Simulation summary

formula; symmetry; case; method; remark; result; experimental value
ScTaNbO₆; P4₂nm; -; r2SCAN and HSE06; -; highest LO frequency of the IR-active modes 825 cm⁻¹; -
MgCu₆Zn₅; Cmmm; -; DFT (r2SCAN); -; "first-neighbor distance r(Cu–Zn) 2.48 Å; first-neighbor distance r(Mg–Cu) 2.59 Å"; -
amorphous InGaZnO4; -; B on Ga's site, mean over sites; hybrid DFT (HSE06); "this method failed its lab check; a learned potential made the glass; the carrier often lies away from the defect"; "(0/+) thermodynamic transition level above the valence band edge 0.58 eV; (0/+) thermodynamic transition level below the conduction band edge 2.11 eV"; -
FeOTe; Cmmm; -; DFT (r2SCAN); -; "Te 5p PDOS per atom integrated over occupied states 4.0; band center ε_5p − EF of occupied Te states -3.47 eV"; -
ZrB₁₂; Fm-3m; -; hybrid DFT (HSE06); -; V/N 7.7 A^3/atom; volume = 7.81 Å³/atom (140 K, diffraction)
P-3m1 Pr₂O₂S (0001)/Pm-3m BaSnO₃ (100); -; -; r2SCAN+rVV10; -; "ideal work of separation (W_sep) 1.49 J/m²; minimum distance across the interface d_min 2.00 Å; interfacial dipole 0.00871 eV"; -
Ga₃PAsSb; Imm2; -; HSEsol; -; calculated lowest direct band-gap energy E_dir 1.021 eV; -
LaYRhPt; Amm2; -; DFT (r2SCAN); -; formation energy per atom -1.05 eV/atom; -
Na₆GaAs₃; P-1; -; r2SCAN+rVV10; -; "shear elastic modulus 18 GPa; elastic modulus 44 GPa"; -
Na₂Pt; Fm-3m; -; LC-ωPBE; -; calculated VBM–CBM gap 4.14 eV; -
alpha-quartz SiO₂; P3₂21; -; diffusion Monte Carlo on cohesion (with LDA's fixed nodes, against r2SCAN); -; cohesive energy correction ΔE_coh from diffusion quantum Monte Carlo 0.04 eV/atom; -
SrCaScAgTe₄; P2/m; -; DFT (r2SCAN); -; V/N 30.8 A^3/atom; -